Calculated properties

At the DFT (r2SCAN) level, a Ga<sub>Ni</sub> center (next to 3 Co, 3 Cu and 6 Ni) in trigonal Co-Ni-Cu compound CoNiCu<sub>2</sub> (space group P3m1, #156) (x_Ga = 12.5%) shows a unit-cell edge length a of 2.494 angstrom, a lattice constant c of 16.47 angstrom, an average distance from the dopant site to its 12 nearest neighbors of 2.515 angstrom and a change in average atomic volume of 0.808 %. At the HSEsol level, B2 ScIr (space group Pm-3m) shows a unit-cell edge length a of 3.180 angstrom. As measured, it has a = 3.205 Å (CsCl type). At the DFT (r2SCAN) level, tetragonal Zr-In-Al compound Zr<sub>2</sub>InAl (space group P4/mmm, #123) shows a unit-cell edge length a of 3.074 angstrom and a lattice constant c of 8.707 angstrom. At the DFT (r2SCAN) level, a Pt<sub>Nb</sub> center in rhombohedral lithium metaniobate (space group R3c, #161) (1 out of 8) shows a unit-cell edge length a of 5.122 angstrom, a lattice constant c of 13.81 angstrom, an average distance from the dopant site to its 6 nearest neighbors of 1.989 angstrom and a change in average atomic volume of -0.878 %. According to DFT (PBEsol), tetragonal strontium nickel antimonide (SrNi<sub>2</sub>Sb<sub>2</sub>) (space group I4/mmm, #139) has a unit-cell edge length a of 4.399 angstrom, a lattice constant c of 10.71 angstrom, a theoretical density of 7.191 g/cm³ and a mean NN distance of 2.687 angstrom. At the DFT (r2SCAN) level, Fe substituting for Pd in SrZrPdTe3 (space group P21/m) (1 in 4) shows a unit-cell edge length a of 8.228 angstrom, a lattice parameter b of 4.176 angstrom, a lattice constant c of 10.42 angstrom, an average distance from the dopant site to its 8 nearest neighbors of 2.893 angstrom and a change in average atomic volume of 0.193 %. According to r2SCAN+D3(BJ), monoclinic C<sub>3</sub>H<sub>5</sub>N<sub>3</sub>O<sub>4</sub> (space group Cc, #9) (pressure: 1.5 GPa) (remark: doubtful: two programs disagree under rVV10) has a unit-cell edge length a of 3.369 angstrom. In the lab, C3H5N3O4 (Cc) shows a = 3.622, b = 17.385, c = 9.026 Å (single crystal, 173 K, single-crystal X-ray diffraction, on the paper's own axes). At the DFT (r2SCAN) level, hexagonal gold rhodium oxide (AuRhO<sub>2</sub>) (space group P6<sub>3</sub>/mmc, #194) shows a unit-cell edge length a of 3.096 angstrom, a lattice constant c of 12.24 angstrom, a theoretical density of 10.85 g/cm³ and a mean NN distance of 2.051 angstrom. According to r2SCAN+D3(BJ), triclinic HfTiZr<sub>2</sub>Se<sub>2</sub>Te<sub>6</sub> (space group P1, #1) has a unit-cell edge length a of 7.653 angstrom, a lattice parameter b of 7.676 angstrom, a lattice constant c of 7.755 angstrom, a theoretical density of 6.423 g/cm³ and a mean NN distance of 2.723 angstrom. According to hybrid DFT (HSE06), ZrTiO4 (space group I-4m2) has a unit-cell edge length a of 3.882 angstrom, a lattice constant c of 10.17 angstrom, a theoretical density of 4.402 g/cm³, a mean NN distance of 1.977 angstrom and an average distance d<sub>avg</sub> from Ti to the 6 nearest atoms of 1.971 angstrom. Measurements on ZrTiO4 (orthorhombic, Pbcn) find a density of 5.15 g/cm³ (theoretical density from unit cell). According to DFT (r2SCAN), tetragonal palladium nickel germanide (PdNiGe) (space group P4/nmm, #129) (under uniaxial strain of +0.5% in the [110] direction) has a unit-cell edge length a of 3.617 angstrom, a lattice constant c of 6.203 angstrom, a theoretical density of 9.731 g/cm³, a mean NN distance of 2.391 angstrom, a shortest Ni–neighbor distance in the first coordination shell of 2.358 angstrom and a distance from Ni to its farthest first-shell neighbor of 2.565 angstrom. When unstrained PdNiGe (PbFCl type, P4/nmm) is measured, a = 3.595, c = 6.272 Å (X-ray diffraction) and the density is 9.74 g/cm³ (X-ray density, X-ray diffraction). At the DFT (r2SCAN) level, tetragonal Cr-Co-Pt compound CrCoPt<sub>6</sub> (space group P4mm, #99) shows a unit-cell edge length a of 3.886 angstrom, a theoretical density of 18.14 g/cm³, a mean NN distance of 2.736 angstrom, a shortest Cr–neighbor distance in the first coordination shell of 2.748 angstrom and a distance from Cr to its farthest first-shell neighbor of 2.762 angstrom.